Compound; Space group; Case; measured; Functional; Result
Ba3Ag2Ge2; No. 12; -; -; r2SCAN meta-GGA; "energy above hull (E_hull) 56 meV atom⁻¹; atomisation energy per atom 3.28 eV per atom; total DOS at the Fermi energy 0.66 per eV per atom; γ_bare 10.78 mJ/(mol K²); volumetric mass density 5.72 g cm⁻³"
BaMgNi5P2; No. 123; -; -; PBEsol+DMFT; γ 18.945 mJ/(mol K²)
TiPdGe; No. 186; -; -; r2SCAN meta-GGA; "energy above hull (E_hull) 76 meV atom⁻¹; atomisation energy per atom 4.88 eV per atom; total DOS at the Fermi energy 0.22 per eV per atom; γ_bare 1.59 mJ/(mol K²); volumetric mass density 7.89 g cm⁻³"
MgLaAgIn; F-43m; -; -; GGA-PBEsol; "lowest zone-center optical phonon frequency (negative if imaginary) 76.90 1/cm; mean linear thermal expansivity at 300 K 16.38 ppm/°C; mean Gruneisen parameter ⟨γ⟩ (300 K) 1.751; constant-pressure heat capacity at 300 K 100.64 J/(mol K); S_298.15 178.68 J/(mol K)"
Th2RuB10; No. 55; -; -; r2SCAN meta-GGA; "energy above hull (E_hull) 0.0 meV atom⁻¹; atomisation energy per atom 6.80 eV per atom; total DOS at the Fermi energy 0.19 per eV per atom; γ_bare 6.0 mJ/(mol K²); volumetric mass density 8.12 g cm⁻³; ΔH_f (incl. SOC) -0.638 eV per atom"
PtGaSb; No. 216; -; -; r2SCAN meta-GGA; "energy above hull (E_hull) 139 meV atom⁻¹; atomisation energy per atom 4.13 eV per atom; total DOS at the Fermi energy 0.31 per eV per atom; γ_bare 2.19 mJ/(mol K²); volumetric mass density 10.47 g cm⁻³; ΔH_f (incl. SOC) -0.425 eV per atom"
Ti5MoMn6; Immm; -; -; PBEsol+DMFT; γ 28.94 mJ/(mol K²)
Y2Ni3PdGe4; No. 115; -; -; r2SCAN meta-GGA; "energy above hull (E_hull) 7 meV atom⁻¹; atomisation energy per atom 4.92 eV per atom; total DOS at the Fermi energy 0.52 per eV per atom; γ_bare 12.2 mJ/(mol K²); volumetric mass density 7.65 g cm⁻³"
Fe2CuAl3; No. 123; under uniaxial strain of -1.5% in the [110] direction; -; PBEsol+DMFT; γ 18.180 mJ/(mol K²)
Hf2FeGe; No. 11; -; -; r2SCAN meta-GGA; "energy above hull (E_hull) 140 meV atom⁻¹; atomisation energy per atom 5.75 eV per atom; total DOS at the Fermi energy 0.45 per eV per atom; γ_bare 4.28 mJ/(mol K²); volumetric mass density 11.52 g cm⁻³; ΔH_f (incl. SOC) -0.433 eV per atom"
B5N4Sb; No. 82; -; -; PET-OMAD-S (machine-learned potential); S_298.15 78.17 J/(mol K)
V2MoMn; No. 225; -; -; r2SCAN meta-GGA; "energy above hull (E_hull) 27 meV atom⁻¹; atomisation energy per atom 4.70 eV per atom; total DOS at the Fermi energy 0.48 per eV per atom; γ_bare 4.48 mJ/(mol K²); volumetric mass density 7.68 g cm⁻³"
Ba2Zn2Ga; No. 12; -; -; r2SCAN meta-GGA; "energy above hull (E_hull) 49 meV atom⁻¹; atomisation energy per atom 2.26 eV per atom; total DOS at the Fermi energy 0.76 per eV per atom; γ_bare 8.95 mJ/(mol K²); volumetric mass density 5.36 g cm⁻³"
ZrTa2VSi2; No. 8; -; -; PBEsol+DMFT; γ 13.116 mJ/(mol K²)
La3AuGe3; No. 44; -; -; r2SCAN meta-GGA; "energy above hull (E_hull) 46 meV atom⁻¹; atomisation energy per atom 4.75 eV per atom; total DOS at the Fermi energy 0.40 per eV per atom; γ_bare 6.58 mJ/(mol K²); volumetric mass density 7.58 g cm⁻³; ΔH_f (incl. SOC) -0.923 eV per atom"
LuCoGa5; P4/mmm; -; Sommerfeld coefficient = 5.999 mJ/(mol K²) (roughly, on a single crystal); PBEsol+DMFT; γ 4.823 mJ/(mol K²)
ErNi5B2; Immm; -; -; r2SCAN, quasi-harmonic to first order, at constant pressure, with the electrons' part, if any; r2SCAN-calculated heat capacity Cp at 300 K 177.6 J/(mol K)
Pd5P; No. 12; -; -; r2SCAN meta-GGA; "energy above hull (E_hull) 26 meV atom⁻¹; atomisation energy per atom 4.33 eV per atom; total DOS at the Fermi energy 0.46 per eV per atom; γ_bare 6.54 mJ/(mol K²); volumetric mass density 10.47 g cm⁻³"
V5Si3N; P63/mcm; -; -; r2SCAN, harmonic, at constant volume; molar heat capacity at constant volume at 298 K (harmonic, r²SCAN) 182.7 J/(mol K)
PdSe (palladium monoselenide); No. 131; -; -; PBEsol+DMFT; γ 0.920 mJ/(mol K²)
Au4InSi; No. 2; -; -; r2SCAN meta-GGA; "energy above hull (E_hull) 7 meV atom⁻¹; atomisation energy per atom 3.56 eV per atom; total DOS at the Fermi energy 0.27 per eV per atom; γ_bare 3.84 mJ/(mol K²); volumetric mass density 13.13 g cm⁻³; ΔH_f (incl. SOC) -0.108 eV per atom"
Li3Sc3GeSe8; No. 166; -; -; r2SCAN meta-GGA; "energy above hull (E_hull) 62 meV atom⁻¹; atomisation energy per atom 4.19 eV per atom; total DOS at the Fermi energy 0.06 per eV per atom; γ_bare 2.1 mJ/(mol K²); volumetric mass density 4.39 g cm⁻³"
Sc4RuGa3; No. 25; -; -; r2SCAN meta-GGA; "energy above hull (E_hull) 79 meV atom⁻¹; atomisation energy per atom 4.48 eV per atom; total DOS at the Fermi energy 0.66 per eV per atom; γ_bare 12.56 mJ/(mol K²); volumetric mass density 5.36 g cm⁻³"
CuNb2Sb3; No. 115; -; -; PBEsol+DMFT; γ 10.032 mJ/(mol K²)
TiRhGa2; No. 63; -; -; r2SCAN meta-GGA; "energy above hull (E_hull) 111 meV atom⁻¹; atomisation energy per atom 4.55 eV per atom; total DOS at the Fermi energy 0.48 per eV per atom; γ_bare 4.56 mJ/(mol K²); volumetric mass density 7.87 g cm⁻³"
Sc8Fe2Ag; No. 44; -; -; r2SCAN meta-GGA; "energy above hull (E_hull) 82 meV atom⁻¹; atomisation energy per atom 4.05 eV per atom; total DOS at the Fermi energy 0.77 per eV per atom; γ_bare 20.0 mJ/(mol K²); volumetric mass density 4.19 g cm⁻³"
TiCrSi4; P2; -; -; r2SCAN meta-GGA; "energy above hull (E_hull) 71 meV atom⁻¹; atomisation energy per atom 4.81 eV per atom; total DOS at the Fermi energy 0.33 per eV per atom; γ_bare 4.68 mJ/(mol K²); volumetric mass density 4.58 g cm⁻³"
Mo5B2As; No. 140; -; -; r2SCAN meta-GGA; "energy above hull (E_hull) 53 meV atom⁻¹; atomisation energy per atom 5.72 eV per atom; total DOS at the Fermi energy 0.63 per eV per atom; γ_bare 12.00 mJ/(mol K²); volumetric mass density 9.33 g cm⁻³"
Ca2Ni4InSb3; No. 115; -; -; r2SCAN meta-GGA; "energy above hull (E_hull) 31 meV atom⁻¹; atomisation energy per atom 3.81 eV per atom; total DOS at the Fermi energy 0.55 per eV per atom; γ_bare 12.9 mJ/(mol K²); volumetric mass density 6.78 g cm⁻³; ΔH_f (incl. SOC) -0.525 eV per atom"
Ca2IrCu3Ge4; No. 115; -; -; r2SCAN meta-GGA; "energy above hull (E_hull) 63 meV atom⁻¹; atomisation energy per atom 4.28 eV per atom; total DOS at the Fermi energy 0.36 per eV per atom; γ_bare 8.5 mJ/(mol K²); volumetric mass density 7.19 g cm⁻³; ΔH_f (incl. SOC) -0.429 eV per atom"
TiCo5; No. 216; (001) plane strained biaxially by +0.75%; -; PBEsol+DMFT; γ 83.04 mJ/(mol K²)
LaZnAsSe; No. 166; -; -; r2SCAN+rVV10; "vibrational contribution to the entropy at 50 K 23.6 J/(mol K); vibrational contribution to the entropy at 100 K 64.0 J/(mol K); vibrational contribution to the entropy at 200 K 122.8 J/(mol K); vibrational contribution to the entropy at 298 K 160.4 J/(mol K); vibrational contribution to the entropy at 600 K 228.8 J/(mol K); vibrational contribution to the entropy at 1000 K 279.6 J/(mol K)"